Ca<sub>2</sub>LaCu<sub>2</sub>GaO<sub>7</sub> in Ima2 | HSE06 hybrid DFT | theoretical min. direct gap: 3.01 eV
BaTe<sub>3</sub>O<sub>8</sub> in C2/c | HSE06 hybrid DFT | theoretical min. direct gap: 4.24 eV | theoretical energy gap including spin-orbit interaction: 4.19 eV | D<sub>calc</sub>: 5.56 g/cm³ | energy above the convex hull of competing phases: 8 meV per atom
C6H4N2Se in P21/c | HSE06 hybrid DFT | theoretical min. direct gap: 4.28 eV | theoretical energy gap including spin-orbit interaction: 4.28 eV
Hg<sub>3</sub>TeS<sub>2</sub> in C2 | HSE06 hybrid DFT | theoretical min. direct gap: 1.71 eV | theoretical energy gap including spin-orbit interaction: 1.66 eV
santite (KB<sub>5</sub>O<sub>6</sub>(OH)<sub>4</sub>·2H<sub>2</sub>O) | HSE06 hybrid DFT | theoretical min. direct gap: 7.57 eV | theoretical energy gap including spin-orbit interaction: 7.57 eV
Tl<sub>2</sub>SnCl<sub>5</sub>F in I4mm | r²SCAN+rVV10 | theoretical min. direct gap: 3.33 eV | theoretical energy gap including spin-orbit interaction: 3.05 eV
NaMoTeO<sub>6</sub> in P-31c | HSE06 hybrid DFT | theoretical min. direct gap: 1.83 eV
Cs<sub>2</sub>KPbF<sub>8</sub> (cesium potassium lead fluoride) in P2/m | r2SCAN meta-GGA | theoretical min. direct gap: 2.25 eV | theoretical energy gap including spin-orbit interaction: 2.24 eV
Al<sub>4</sub>SiC<sub>4</sub> in Pnma | HSE06 hybrid DFT | theoretical min. direct gap: 2.07 eV [experimental value: Al4SiC4 (hexagonal wurtzite-type Al4SiC4, P63mc): smallest direct gap = 3.2 eV (phase modulated spectroscopic ellipsometry)]
Li<sub>4</sub>Sr<sub>3</sub>Ge<sub>2</sub>N<sub>6</sub> in C2/m | HSE06 hybrid DFT | theoretical min. direct gap: 3.35 eV | D<sub>calc</sub>: 4.41 g/cm³ | energy above the convex hull of competing phases: 34 meV per atom
pyrochlore indium germanate | GW (G0W0 from r²SCAN) | theoretical min. direct gap: 3.53 eV | QP weight at the VBM: 0.77 | quasiparticle renormalization factor Z at the CBM: 0.84 | theoretical energy gap including spin-orbit interaction: 3.44 eV | theoretical E<sub>g</sub>^dir (with SOC): 3.52 eV [experimental value: In2Ge2O7 (C2/m): band gap = 4.43 eV]
CdAlSbSe in R3m | GW (G0W0 from r²SCAN) | theoretical min. direct gap: 1.49 eV | QP weight at the VBM: 0.78 | quasiparticle renormalization factor Z at the CBM: 0.80 | theoretical energy gap including spin-orbit interaction: 1.30 eV | theoretical E<sub>g</sub>^dir (with SOC): 1.30 eV
AsS in Pbcn | r²SCAN+rVV10 | theoretical min. direct gap: 0.77 eV
Pb2B2O5 in P1 | HSE06 hybrid DFT | theoretical min. direct gap: 3.91 eV | theoretical energy gap including spin-orbit interaction: 3.63 eV | theoretical E<sub>g</sub>^dir (with SOC): 3.76 eV
FrAs<sub>4</sub>O<sub>6</sub>I in P6/mmm | HSE06 hybrid DFT | theoretical min. direct gap: 4.17 eV | theoretical energy gap including spin-orbit interaction: 3.50 eV | theoretical E<sub>g</sub>^dir (with SOC): 4.09 eV
CaScPuO<sub>6</sub> (calcium scandium plutonium oxide) in P-31c | HSE06 hybrid DFT | theoretical min. direct gap: 3.12 eV
C<sub>10</sub>H<sub>16</sub>N<sub>2</sub>O<sub>4</sub> in P2<sub>1</sub> | HSE06 hybrid DFT | theoretical min. direct gap: 4.77 eV | theoretical energy gap including spin-orbit interaction: 4.68 eV
Li<sub>3</sub>Ca<sub>2</sub>PtO<sub>6</sub> (lithium calcium platinum oxide) in C2/m | HSE06 hybrid DFT | theoretical min. direct gap: 1.14 eV
Lu<sub>2</sub>ZrO<sub>5</sub> (lutetium zirconium oxide) in Cmcm | GW (G0W0 from r²SCAN) | theoretical min. direct gap: 6.47 eV | QP weight at the VBM: 0.77 | quasiparticle renormalization factor Z at the CBM: 0.85 | theoretical energy gap including spin-orbit interaction: 6.10 eV | theoretical E<sub>g</sub>^dir (with SOC): 6.30 eV
Li<sub>2</sub>MgGeTe<sub>4</sub> in I-4 | HSE06 hybrid DFT | theoretical min. direct gap: 2.14 eV | theoretical energy gap including spin-orbit interaction: 1.68 eV
K<sub>2</sub>O (dipotassium oxide) in C2/m | r2SCAN meta-GGA | theoretical min. direct gap: 0.71 eV
Na<sub>2</sub>BeSnAs<sub>2</sub> (sodium beryllium tin arsenide) in P3m1 | HSE06 hybrid DFT | theoretical min. direct gap: 1.49 eV | theoretical energy gap including spin-orbit interaction: 0.89 eV | theoretical E<sub>g</sub>^dir (with SOC): 1.34 eV
Cs<sub>2</sub>IrF<sub>6</sub> (cesium hexafluoroiridate(IV)) in P-3m1 | r2SCAN meta-GGA | theoretical min. direct gap: 0.64 eV
Sr<sub>4</sub>Rh<sub>2</sub>HfO<sub>9</sub> (strontium rhodium hafnium oxide) in P321 | r2SCAN meta-GGA | theoretical min. direct gap: 2.41 eV | theoretical energy gap including spin-orbit interaction: 2.33 eV
BiAlRuO<sub>6</sub> (bismuth aluminum ruthenium oxide) in P4<sub>2</sub>nm | HSE06 hybrid DFT | theoretical min. direct gap: 1.44 eV
ordered AgI<sub>0.25</sub>Br<sub>0.75</sub> in I-42m | r²SCAN+rVV10 | theoretical min. direct gap: 1.49 eV | theoretical energy gap including spin-orbit interaction: 1.38 eV [experimental value: AgI0.25Br0.75 (alloy, Fm-3m): band gap = 2.45 eV (4.2 K, analysis of the indirect optical absorption edge)]
K<sub>3</sub>Tl<sub>2</sub>AcO<sub>6</sub> (potassium thallium actinium oxide) in C2/m | HSE06 hybrid DFT | theoretical min. direct gap: 2.36 eV | theoretical energy gap including spin-orbit interaction: 1.88 eV | theoretical E<sub>g</sub>^dir (with SOC): 2.31 eV
Na2DyCl5 in Pnma | HSE06 hybrid DFT (remark: 4f levels left out) | theoretical min. direct gap: 6.08 eV | theoretical energy gap including spin-orbit interaction: 6.05 eV
Ca<sub>4</sub>TcN<sub>5</sub> (calcium technetium nitride) in I4 | HSE06 hybrid DFT | theoretical min. direct gap: 2.07 eV | theoretical energy gap including spin-orbit interaction: 1.91 eV
Ce1 Cr1 H1 N2 in P4/mmm | HSE06 hybrid DFT | theoretical min. direct gap: 1.41 eV
Ca<sub>2</sub>CoTeO<sub>6</sub> in P2<sub>1</sub>/c | HSE06 hybrid DFT | theoretical min. direct gap: 3.61 eV | theoretical energy gap including spin-orbit interaction: 3.61 eV
C9H11NOS in P-1 | HSE06 hybrid DFT | theoretical min. direct gap: 3.99 eV | theoretical energy gap including spin-orbit interaction: 3.94 eV